* BaHfTe3 (Pnma): r2SCAN+rVV10 volume 33 Å³ per atom
* sulvanite-type copper tantalum selenide: hybrid DFT (HSE06) volume 24 Å³ per atom
* tetragonal iron(III) arsenate (FeAsO4) (No. 82): r2SCAN+U volume 18 Å³ per atom [lab value: FeAsO4 (P21/c): volume = 12.36 Å³/atom (diffraction)]
* NaCaVF5 (Cc): r2SCAN+U volume 14 Å³ per atom
* cubic WMnCo2 (No. 225): DFT (r2SCAN) volume 13 Å³ per atom
* spinel MnV2O4: r2SCAN+U volume 11 Å³ per atom [lab value: volume = 11.04 Å³/atom (diffraction)]
* tetragonal Y2HgGe2 (No. 127): DFT (r2SCAN) volume 22 Å³ per atom
* trigonal barium diiodide (BaI2) (No. 164): DFT (r2SCAN) volume 55 Å³ per atom [lab value: BaI2 (Pnma): volume = 42.18 Å³/atom (diffraction)]
* wurtzite gallium mononitride, +1.5% (0001) biaxial strain: DFT (PBEsol) volume 12 Å³ per atom [lab value: unstrained GaN (P63mc): volume = 11.52 Å³/atom (diffraction)]
* theta-Al2Cu, 3 GPa: EAM (force field) volume 14 Å³ per atom [lab value: Al2Cu (I4/mcm) at ambient pressure: volume = 14.96 Å³/atom (diffraction)]
* orthorhombic ZnAlSbSe (No. 25): r2SCAN+rVV10 volume 26 Å³ per atom
* trigonal ZnZrTe (No. 164): r2SCAN+rVV10 volume 25 Å³ per atom
* BeCuS2 (P-4m2): DFT (r2SCAN) volume 16 Å³ per atom
* CuCd2GaTe4 (I-42m): hybrid DFT (HSE06) volume 31 Å³ per atom
* cubic perfluoroammonium tetrafluoroborate ((NF4)(BF4)) (No. 215): optB86b-vdW volume 12 Å³ per atom
* trigonal Be3CrO6 (No. 157): DFT (r2SCAN) volume 9 Å³ per atom
* tetragonal Ta2Co (No. 140): PET-OMat-S (machine-learned potential) volume 16 Å³ per atom [lab value: volume = 15.49 Å³/atom (diffraction)]
* N-niobia: DFT (r2SCAN) volume 14 Å³ per atom [lab value: Nb2O5 (C2/c): volume = 11.91 Å³/atom (diffraction)]
* L21 Co2NbAl: DFT (PBE) volume 13 Å³ per atom
* Sr2Hg2PbBi (P3m1): hybrid DFT (HSE06) volume 33 Å³ per atom
* orthorhombic Pb3HgS4 (No. 38): DFT (r2SCAN) volume 27 Å³ per atom
* trigonal SrAlSiH (No. 156), -0.75% (0001) biaxial strain: PBEsol+D3(BJ) volume 17 Å³ per atom
* cubic Mg2NiRu3Sn2 (No. 224): DFT (r2SCAN) volume 15 Å³ per atom
* hexagonal ordered Ge0.5Si0.5C (No. 187): PBE+D3(BJ) volume 14 Å³ per atom
* Si2CSn (Fmm2), -1% uniaxial strain along [001]: DFT (PBE) volume 19 Å³ per atom
* tetragonal yttrium oxide iodide (YOI) (No. 129): r2SCAN+D3 volume 24 Å³ per atom
* tetragonal PtCdIn (No. 139): DFT (PBE) volume 22 Å³ per atom
* cubic NaLi2P (No. 225): PET-OMat-S (machine-learned potential) volume 15 Å³ per atom
* rhombohedral NaBiTe2 (No. 166): r2SCAN+rVV10 volume 32 Å³ per atom
* cubic zinc monoselenide: Stillinger-Weber (force field) volume 23 Å³ per atom [lab value: volume = 22.55 Å³/atom (diffraction)]
* calcium dicarbide-I (No. 139): DFT (PBE) volume 16 Å³ per atom [lab value: CaC2 (P-1): volume = 16.32 Å³/atom (diffraction)]
* tetragonal dihafnium silicide (Hf2Si) (No. 140): DFT (PBE) volume 19 Å³ per atom